formula & symmetry & case & functional & remark & result & lab value \\
\hline
B2 rhodium aluminide (RhAl) & - & ε_biax = +1% in the (111) plane & PBEsol+DMFT & - & γ 1.210 mJ/(mol K²) & - \\
amorphous In18.9Ga11.5Zn8.2Zr2.5O58.8 & - & - & r2SCAN+rVV10 & a learned potential made the glass & vibrational entropy at 300 K 2.62 k_B per atom; zero point energy EZP 62.8 meV atom⁻¹ & - \\
(100) TiPtAuCu surface & I-4m2 & 7.8 Å thick film & PBEsol+DMFT & - & γ 7.900 mJ/(mol K²) & - \\
Ag7SeF5 & Cmcm & - & r²SCAN & - & energy above hull (E_hull) 23 meV atom⁻¹; cohesion energy 3.01 eV atom⁻¹; total DOS at the Fermi energy 0.015 per eV per atom; bare linear specific-heat coefficient γb 0.5 mJ/(mol K²); density 7.78 g/cc & - \\
chromium phosphide (CrP) & P6_3/mmc & - & r²SCAN & - & energy above hull (E_hull) 10 meV atom⁻¹; cohesion energy 4.00 eV atom⁻¹; total DOS at the Fermi energy 0.42 per eV per atom; bare linear specific-heat coefficient γb 1.96 mJ/(mol K²); density 4.74 g/cc & CrP (Pnma): density 5.49 g/cm³ (X-ray) \\
Tl2AcPu3O12 & R-3m & - & r²SCAN & - & vib. entropy (50 K) 95 J/(mol K); vib. entropy (100 K) 207 J/(mol K); vib. entropy (200 K) 392 J/(mol K); vib. entropy (298 K) 531 J/(mol K); vib. entropy (600 K) 814 J/(mol K); vib. entropy (1000 K) 1035 J/(mol K) & - \\
MgRhZn2 & P4/mmm & - & r²SCAN & - & energy above hull (E_hull) 55 meV atom⁻¹; cohesion energy 2.89 eV atom⁻¹; total DOS at the Fermi energy 0.45 per eV per atom; bare linear specific-heat coefficient γb 4.28 mJ/(mol K²); density 7.47 g/cc & - \\
Nb3Cu & Pm-3n & - & r²SCAN & - & softest optical mode frequency at q = 0 (negative if unstable) 97.50 1/cm; mean linear expansion coefficient α at 300 K 8.271 ×10⁻⁶ K⁻¹; heat-capacity-weighted average of the mode Grüneisen parameters at 300 K 1.777; CP(T = 300 K) 100.12 J/(mol K); standard entropy at 298.15 K 145.04 J/(mol K) & - \\
CdAlAsSe & R3m & - & r2SCAN+rVV10 & - & vib. entropy (50 K) 20.8 J/(mol K); vib. entropy (100 K) 52.4 J/(mol K); vib. entropy (200 K) 103.2 J/(mol K); vib. entropy (298 K) 138.4 J/(mol K); vib. entropy (600 K) 205.2 J/(mol K); vib. entropy (1000 K) 255.6 J/(mol K) & - \\
B20-type manganese monogermanide (MnGe) & - & - & r²SCAN & - & equilibrium volume at 300 K 14.69 Å^3/atom; mass density at 300 K 7.21 g/cc; bulk modulus K0 in the static approximation 75 GPa; bulk modulus of elasticity at 0 K 71 GPa; bulk modulus of elasticity at 300 K 65 GPa; constant-pressure heat capacity at 300 K 50.2 J/(mol K) & bulk modulus 106 GPa (cubic B20, powder, neutron diffraction under pressure) \\
AgZn & Cmcm & - & r²SCAN & - & energy above hull (E_hull) 13 meV atom⁻¹; cohesion energy 2.21 eV atom⁻¹; total DOS at the Fermi energy 0.24 per eV per atom; bare linear specific-heat coefficient γb 1.14 mJ/(mol K²); density 9.21 g/cc & - \\
Rh3PtCu3 & R3m & same cell size and shape as Co3PtCu3 & PBEsol+DMFT & - & γ 24.402 mJ/(mol K²) & - \\
Na5TaO5 & C2/c & - & r²SCAN & - & vib. entropy (50 K) 15 J/(mol K); vib. entropy (100 K) 62 J/(mol K); vib. entropy (200 K) 165 J/(mol K); vib. entropy (298 K) 248 J/(mol K); vib. entropy (600 K) 420 J/(mol K); vib. entropy (1000 K) 556 J/(mol K) & - \\
MgCu4Zn8 & I4/mmm & - & r²SCAN & - & energy above hull (E_hull) 22 meV atom⁻¹; cohesion energy 2.35 eV atom⁻¹; total DOS at the Fermi energy 0.16 per eV per atom; bare linear specific-heat coefficient γb 4.8 mJ/(mol K²); density 7.40 g/cc & - \\
MgZrSe3 & P2_1/m & - & r2SCAN+rVV10 & - & vib. entropy (50 K) 19.5 J/(mol K); vib. entropy (100 K) 61.5 J/(mol K); vib. entropy (200 K) 129.5 J/(mol K); vib. entropy (298 K) 175.5 J/(mol K); vib. entropy (600 K) 260.0 J/(mol K); vib. entropy (1000 K) 323.0 J/(mol K) & - \\
WOsBe & Ima2 & - & r2SCAN, quasi-harmonic to first order, at constant pressure, with the electrons' part, if any & - & heat capacity at constant pressure at 300 K (r2SCAN) 62.7 J/(mol K) & - \\
amorphous Co86B14 & - & - & r²SCAN & a learned potential made the glass & vibrational entropy at 300 K 3.24 k_B per atom; zero point energy EZP 44.6 meV atom⁻¹ & - \\
Fe3Ir4 & I4/mmm & - & r²SCAN & - & energy above hull (E_hull) 140 meV atom⁻¹; cohesion energy 6.11 eV atom⁻¹; total DOS at the Fermi energy 0.84 per eV per atom; bare linear specific-heat coefficient γb 13.86 mJ/(mol K²); density 16.6 g/cc; formation enthalpy with spin-orbit coupling -0.042 eV atom⁻¹ & - \\
TlScS2 & P6_3/mmc & - & r²SCAN & - & isochoric molar heat capacity at 50 K 32.8 J/(mol K); isochoric molar heat capacity at 100 K 61.2 J/(mol K); isochoric molar heat capacity at 200 K 86.0 J/(mol K); isochoric molar heat capacity at 298 K 93.2 J/(mol K); isochoric molar heat capacity at 600 K 98.0 J/(mol K); isochoric molar heat capacity at 1000 K 99.2 J/(mol K) & - \\
Ta7Re4B4 & Immm & - & r2SCAN, harmonic & - & r2SCAN upper-to-lower edge frequency ratio of the lowest phonon band gap (1 if no gap) 2.15; DFT-r2SCAN zero point energy 52.1 meV atom⁻¹; S_vib(298 K, r2SCAN) 375 J/(mol K) & - \\
Sc3CoCu2Al3 & P-62m & - & PBEsol+DMFT & - & γ 23.535 mJ/(mol K²) & - \\
WC-type ZrSe & P-6m2 & - & GGA-PBEsol & - & softest optical mode frequency at q = 0 (negative if unstable) 238.2 1/cm; mean linear expansion coefficient α at 300 K 7.715 ×10⁻⁶ K⁻¹; heat-capacity-weighted average of the mode Grüneisen parameters at 300 K 1.502; CP(T = 300 K) 47.18 J/(mol K); standard entropy at 298.15 K 59.16 J/(mol K) & - \\
(111) La2NiGa6 surface & Fm-3m & 10.2 Å thick film & PBEsol+DMFT & - & γ 11.808 mJ/(mol K²) & - \\
LaPd5P & P4/mmm & - & r²SCAN & - & energy above hull (E_hull) 97 meV atom⁻¹; cohesion energy 4.66 eV atom⁻¹; total DOS at the Fermi energy 0.38 per eV per atom; bare linear specific-heat coefficient γb 6.30 mJ/(mol K²); density 9.71 g/cc & - \\
TiTaWAl & F-43m & - & PET-OMAD-S (machine-learned potential) & - & softest optical mode frequency at q = 0 (negative if unstable) 146.7 1/cm; mean linear expansion coefficient α at 300 K 7.223 ×10⁻⁶ K⁻¹; heat-capacity-weighted average of the mode Grüneisen parameters at 300 K 1.595; CP(T = 300 K) 92.76 J/(mol K); standard entropy at 298.15 K 123.40 J/(mol K) & - \\
Ba5Sr2Zn & Pbam & - & r²SCAN & - & energy above hull (E_hull) 40 meV atom⁻¹; cohesion energy 1.93 eV atom⁻¹; total DOS at the Fermi energy 0.71 per eV per atom; bare linear specific-heat coefficient γb 13.44 mJ/(mol K²); density 3.48 g/cc & - \\
Ti2Ag3 & Cmcm & - & PBEsol+DMFT & - & γ 27.430 mJ/(mol K²) & - \\
Zr4BN3 & Pm-3m & - & r²SCAN & - & energy above hull (E_hull) 21 meV atom⁻¹; cohesion energy 7.08 eV atom⁻¹; total DOS at the Fermi energy 0.30 per eV per atom; bare linear specific-heat coefficient γb 5.60 mJ/(mol K²); density 6.87 g/cc & - \\
La7Hf & Fm-3m & - & r²SCAN & - & energy above hull (E_hull) 133 meV atom⁻¹; cohesion energy 4.10 eV atom⁻¹; total DOS at the Fermi energy 1.64 per eV per atom; bare linear specific-heat coefficient γb 30.96 mJ/(mol K²); density 6.97 g/cc; formation enthalpy with spin-orbit coupling 0.133 eV atom⁻¹ & - \\
calcium sulfate (CaSO4) & P6_222 & - & r²SCAN & - & vib. entropy (50 K) 7.8 J/(mol K); vib. entropy (100 K) 30.0 J/(mol K); vib. entropy (200 K) 73.8 J/(mol K); vib. entropy (298 K) 109.2 J/(mol K); vib. entropy (600 K) 189.0 J/(mol K); vib. entropy (1000 K) 258.0 J/(mol K) & standard entropy 25.9 cal/(mol K) (soluble, β) \\
Co2Rh3Pt2 & Cmmm & - & r²SCAN & - & energy above hull (E_hull) 73 meV atom⁻¹; cohesion energy 5.31 eV atom⁻¹; total DOS at the Fermi energy 0.98 per eV per atom; bare linear specific-heat coefficient γb 16.10 mJ/(mol K²); density 14.06 g/cc; formation enthalpy with spin-orbit coupling 0.001 eV atom⁻¹ & - \\
Pt4CoAl5 & P4/mmm & same cell size and shape as Rh4CoAl5 & PBEsol+DMFT & - & γ 11.33 mJ/(mol K²) & - \\